Computed values

Task: estimate the DFT-PBEsol result for Br1 Ca2 Cl1 H2 O2 (space group P3m1, No. 156).
Answer: lowest q = 0 optical phonon frequency ν_opt (minus sign if imaginary) 56.15 cm^-1, average high-frequency dielectric constant 3.175, directionally averaged long-wavelength refractive index 1.782 and double refraction (n_e − n_o) -0.024

Task: estimate the DFT-PBEsol result for Mo1 Si4 V2 W1 (space group Pmm2, No. 25).
Answer: lowest q = 0 optical phonon frequency ν_opt (minus sign if imaginary) 68.06 cm^-1, λ 0.488 and electronic mean free path ℓ at 300 K 4.720 nm

Task: estimate the MACE-MPA-0 (machine-learned potential) result for MnCo2Pd8 (space group C2/m).
Answer: lowest q = 0 optical phonon frequency ν_opt (minus sign if imaginary) 83.96 cm^-1

Q: What does DFT-r2SCAN give for As1 Ba1 F1 Mg1 (space group P4/nmm, No. 129)?
A: The lowest q = 0 optical phonon frequency ν_opt (minus sign if imaginary) is 65.68 cm^-1, the average high-frequency dielectric constant is 5.483 and the directionally averaged long-wavelength refractive index is 2.342.

Q: What does PET-MAD-S 1.6 (machine-learned potential) give for Cd2 Pb1 Rb2 Te4 (space group C2/m, No. 12) (fixed Rb2PbCd2Se4 cell)?
A: The lowest q = 0 optical phonon frequency ν_opt (minus sign if imaginary) is 41.85 cm^-1.

Task: estimate the SevenNet-l3i5 (machine-learned potential) result for Ir1 Nb1 Ni1 Zn1 (space group I-4m2, No. 119).
Answer: lowest q = 0 optical phonon frequency ν_opt (minus sign if imaginary) 89.86 cm^-1

Q: What does PET-OMat-S (machine-learned potential) give for Hf3 Nb1 Pd2 (space group P4mm, No. 99)?
A: The lowest q = 0 optical phonon frequency ν_opt (minus sign if imaginary) is 58.38 cm^-1.

Q: What does DFT-PBEsol give for Ag1 O2 Pd1 (space group Pmmm, No. 47)?
A: The lowest q = 0 optical phonon frequency ν_opt (minus sign if imaginary) is 115.5 cm^-1.

Q: What does DFT-PBEsol give for As1 In4 P1 Sb2 (space group I-4, No. 82)?
A: The lowest q = 0 optical phonon frequency ν_opt (minus sign if imaginary) is 43.33 cm^-1.

Q: What does DFT-PBEsol give for Al4 As2 P1 Sb1 (space group Pmm2, No. 25)?
A: The lowest q = 0 optical phonon frequency ν_opt (minus sign if imaginary) is 65.21 cm^-1.

Task: estimate the DFT-r2SCAN result for Ba1 Pt1 Si1 Zn2 (space group I4mm, No. 107).
Answer: lowest q = 0 optical phonon frequency ν_opt (minus sign if imaginary) 82.73 cm^-1

Q: What does DFT-PBEsol give for SrCuSF (space group P4/nmm)?
A: The lowest q = 0 optical phonon frequency ν_opt (minus sign if imaginary) is 75.29 cm^-1, the average high-frequency dielectric constant is 5.546, the directionally averaged long-wavelength refractive index is 2.355 and the double refraction (n_e − n_o) is -0.406.

Q: What does r²SCAN+D3(BJ) give for SiBr4 (space group I-42m) (at 2 GPa)?
A: The lowest q = 0 optical phonon frequency ν_opt (minus sign if imaginary) is 62.75 cm^-1.

Task: estimate the PET-OMat-S (machine-learned potential) result for Au1 Rh2 Y3 (space group P4/mmm, No. 123).
Answer: lowest q = 0 optical phonon frequency ν_opt (minus sign if imaginary) 50.90 cm^-1

Q: What does CHGNet 0.3.0+D3(BJ) (machine-learned potential) give for Br1 Cs2 F5 K1 Mo1 (space group I4mm, No. 107) (+3% biaxial strain parallel to (001), zero out-of-plane strain)?
A: The lowest q = 0 optical phonon frequency ν_opt (minus sign if imaginary) is 14.17 cm^-1.

Task: estimate the EAM (force field) result for Co1 Ta2 (space group I4/mcm, No. 140).
Answer: lowest q = 0 optical phonon frequency ν_opt (minus sign if imaginary) 68.15 cm^-1

Q: What does PET-OMat-S (machine-learned potential) give for Al3 Mo1 W2 (space group P2/m, No. 10)?
A: The lowest q = 0 optical phonon frequency ν_opt (minus sign if imaginary) is 77.89 cm^-1.

Q: What does rVV10 give for Bi2 S1 Sb2 Se1 Te4 (space group Cm, No. 8) (under uniaxial strain of +2% in the [001] direction, other dimensions fixed)?
A: The lowest q = 0 optical phonon frequency ν_opt (minus sign if imaginary) is 33.36 cm^-1.

Q: What does rVV10 give for Mo1 S4 Sn1 (space group Cm, No. 8)?
A: The lowest q = 0 optical phonon frequency ν_opt (minus sign if imaginary) is 55.42 cm^-1.

Q: What does MACE-MPA-0 (machine-learned potential) give for Mo1 V1 (space group Imma, No. 74) (fixed NbMo cell)?
A: The lowest q = 0 optical phonon frequency ν_opt (minus sign if imaginary) is 143.5 cm^-1.

Task: estimate the PET-MAD-S 1.6 (machine-learned potential) result for Be1 Hg1 S2 (space group P-4m2, No. 115).
Answer: lowest q = 0 optical phonon frequency ν_opt (minus sign if imaginary) 64.85 cm^-1

Q: What does PET-OMat-S (machine-learned potential) give for NiAu (space group P4/nmm) (at 2 GPa)?
A: The lowest q = 0 optical phonon frequency ν_opt (minus sign if imaginary) is 73.60 cm^-1.

Q: What does PET-MAD-S 1.6 (machine-learned potential) give for Al2 As3 In4 Sb3 (space group P3m1, No. 156)?
A: The lowest q = 0 optical phonon frequency ν_opt (minus sign if imaginary) is 26.10 cm^-1.

Q: What does HSEsol give for Au1 Ta2 Zn1 (space group P4/mmm, No. 123)?
A: The lowest q = 0 optical phonon frequency ν_opt (minus sign if imaginary) is 95.06 cm^-1.

Q: What does DFT-r2SCAN give for Ga3 In1 N4 (space group P3m1, No. 156)?
A: The lowest q = 0 optical phonon frequency ν_opt (minus sign if imaginary) is 78.65 cm^-1, the average κ_L at 300 K is 85.44 W/mK, the in-plane (⊥ c) lattice thermal conductivity at 300 K is 99.53 W/mK and the average κ_L at 300 K (isotopically pure) is 96.29 W/mK.
In the lab, In0.25Ga0.75N (alloy, P63mc) shows a thermal conductivity of 2.8 W/(m K) (film, 608 nm, 295 K, time-domain thermoreflectance).

Q: What does r²SCAN+rVV10 give for Ga1 Ge3 In1 Te6 (space group R3m, No. 160) (fixed Ge3BiGaTe6 cell)?
A: The lowest q = 0 optical phonon frequency ν_opt (minus sign if imaginary) is 20.71 cm^-1.

Q: What does DFT-HSE06 give for RhCu2In (space group P4/mmm) (+2.4% uniaxial strain along [001], other dimensions held)?
A: The lowest q = 0 optical phonon frequency ν_opt (minus sign if imaginary) is 115.2 cm^-1.

Task: estimate the DFT-HSE06 result for Cu2 La1 Mg2 (space group I4/mmm, No. 139).
Answer: lowest q = 0 optical phonon frequency ν_opt (minus sign if imaginary) 100.9 cm^-1

Task: estimate the GAM result for Ba1 O6 Pd1 Pt2 (space group Cmmm, No. 65).
Answer: lowest q = 0 optical phonon frequency ν_opt (minus sign if imaginary) 82.75 cm^-1

Task: estimate the PET-MAD-S 1.6 (machine-learned potential) result for Ga1 P1 Sc2 (space group R-3m, No. 166).
Answer: lowest q = 0 optical phonon frequency ν_opt (minus sign if imaginary) 124.9 cm^-1

Task: estimate the DFT-HSE06 result for Bi1 Cd1 Li2 Mg1 Sb1 (space group Pmm2, No. 25) (shear strain of +5.4% between the [001] and [100] directions).
Answer: lowest q = 0 optical phonon frequency ν_opt (minus sign if imaginary) 49.72 cm^-1

Task: estimate the PET-MAD-S 1.6 (machine-learned potential) result for L10 TaIr.
Answer: lowest q = 0 optical phonon frequency ν_opt (minus sign if imaginary) 104.9 cm^-1